DFT-PBEsol gives Ni₆Ge₂Si [P6̄, No. 174] a lowest zone-center optical phonon frequency (negative if imaginary) of 90.88 cm⁻¹, a basal-plane resistivity due to electron-phonon scattering at 300 K of 16.57 μΩ·cm, a ρc (phonon-limited, 300 K) of 11.29 μΩ·cm, a λ of 0.202 and an electronic MFP λe (T = 300 K) of 11.97 nm.

DFT (r2SCAN) predicts that TiFe4Ga [F-43m] has a 3d orbital population per Ti atom (occupied states) of 2.9, a Ti 3d-band center vs. EF (occupied states) of -1.83 eV, a 3d orbital population per Fe atom (occupied states) of 6.8, a Fe 3d-band center vs. EF (occupied states) of -2.40 eV, a 4s orbital population per Ga atom (occupied states) of 1.3 and a Ga 4s-band center vs. EF (occupied states) of -7.32 eV.

DFT (r2SCAN) predicts that YbSbO₄ [P1̄, No. 2] has a ΔEf of -2.44 eV/atom.

DFT (r2SCAN) gives La₂CoPtN [P4/mmm, No. 123] a calculated band gap with SOC of 0.00 eV.

the study of a defect (r²SCAN, along one configuration coordinate) predicts that a Cd-on-Al substitution in S12A7 [I4̄, No. 82] has a full width at half height of the defect luminescence band at 300 K of 0.64 eV and a Huang-Rhys factor of the defect of 34.1.

hybrid DFT (HSE06) gives K₂NaInF₆ [I4/m, No. 87] (constrained to the Rb₂NaInF₆ lattice) a lowest zone-center optical phonon frequency (negative if imaginary) of -44.31 cm⁻¹.

DFT (r2SCAN) predicts that Ti₄NbB₆ [Cmmm, No. 65] (remark: metallic, and in good metals electrons carry most of the heat) has a Pugh ratio (K/G) of 1.10, a longitudinal acoustic velocity of 10.0 km/s, a sound velocity vT (shear mode) of 6.44 km/s, a vm of 7.07 km/s, a Debye temperature θD of 972 K and a κph,min of 2.7 W/(m K).

DFT (r2SCAN) gives a random alloy of MoIr0.733Rh0.267 [Pmma] a mean atomic volume of 14.7 Å³/atom.

r²SCAN+rVV10 gives a LaOF(001)/TiAl(110) junction (remark: an idealized interface; this method failed its lab check) an inverse interfacial capacitance density in the static limit of 1.1 m²/F and an EOT increase with ions allowed to relax of 0.4 angstrom.

DFT (LDA) gives BeCu2Br4 [I-42m] (remark: doubtful: it includes the strain energy of another functional's geometry) a ΔEf of -0.78 eV/atom.

DFT (r2SCAN) predicts that Ag₃TiF₇ [R3m, No. 160] (uniaxial strain ε = +1% along [112̄0]) has a lowest zone-center optical phonon frequency (negative if imaginary) of 63.76 cm⁻¹, a relative permittivity εr (electronic contribution, averaged over directions) of 3.443 and a mean long-wavelength refractive index of 1.855.

DFT (r2SCAN) gives ordered In₀.₅Ga₀.₅F₂ [C2/m, No. 12] a me*[010] of 0.26 m_e, a me* at 7° from a of 0.96 m_e and a me* at 7° from the ab-plane normal of 2.1 m_e.

DFT (r2SCAN) gives ZrPdPt₄ [C2/m, No. 12] a Zr 4d partial density of states at the Fermi level per eV per Zr atom of 0.43, a Pd 4d partial density of states at the Fermi level per eV per Pd atom of 0.52 and a Pt 5d partial density of states at the Fermi level per eV per Pt atom of 0.45.

DFT (r2SCAN) gives antiperovskite Ba₃SnO (uniaxial strain ε = -3% along [001]) a mean atomic volume of 32.1 Å³/atom. In experiments on unstrained Ba3SnO (Pm-3m), the volume is 32.34 Å³/atom (diffraction).

r²SCAN+rVV10 predicts that R-3m As(0001) on Fddd TiSi2(010) has a work of separation (WoS) of 0.865 J/m², a shortest nearest-neighbour distance across the interface of 2.57 angstrom and a ΔΦ (As relative to TiSi₂) of -0.0523 eV.

DFT (r2SCAN) predicts that the (110) surface of GaAlSb2 [I-42d] (17.4 Å film) has a calculated smallest valence-to-conduction band gap at the same k-point of 1.190 eV.

HSE06@PBE gives CuAu-ordered GaP₀.₅As₀.₅ (+2% equibiaxial strain in (001), other strain components zero) a calculated smallest valence-to-conduction band gap at the same k-point of 1.540 eV. Measurements on GaP0.5As0.5 (alloy, F-43m) find a smallest direct gap of 2.04 eV (polycrystal, 1e+17 carriers per cm³, 300 K, electroreflectance).

r²SCAN with the coupling to phonons gives tetratin triphosphide [R3̄m, No. 166] a r2SCAN Sommerfeld coefficient of 6.35 mJ/(mol K²).

DFT-PBEsol predicts that HfZr₂TiReOs₃ [P4mm, No. 99] has a mean atomic volume of 16.4 Å³/atom.

PET-OMAD-S (machine-learned potential) predicts that ordered ZrPtSn₀.₂₅Ge₀.₂₅Si₀.₅ [Pm, No. 6] (uniaxial strain ε = +2.4% along [001]) has a mean atomic volume of 19.6 Å³/atom.

r²SCAN+rVV10 gives NbAsSe₃ [Pnma, No. 62] a niobium electric field gradient (Vzz) of -3.43 ×10²¹ V/m², an asymmetry parameter of the electric field gradient at Nb of 0.08, a magnitude of CQ(Nb) of 26.5 MHz, a highest nuclear quadrupole resonance frequency of niobium of 4.42 MHz, an arsenic electric field gradient (Vzz) of -15.9 ×10²¹ V/m² and an asymmetry parameter of the electric field gradient at As of 0.02.

PBE0 predicts that the complex formed by an Y-on-La substitution and a N-on-O substitution in hexagonal lanthana (remark: the host may rearrange around N_O–Y_La(+2)) has a metastable charge-state transition level (+/2+) referenced to the VBM of 2.53 eV.

r²SCAN+rVV10 gives a TiC(100)/cubic ZnS(110) junction a shortest nearest-neighbour distance across the interface of 2.21 angstrom and an interface dipole potential step ΔV of -0.753 eV.

DFT (r2SCAN) gives ScRuAl₃ [Pm3̄m, No. 221] an ε″ (interband, 3 eV) of 12 and an ε″ (interband, 5 eV) of 9.7.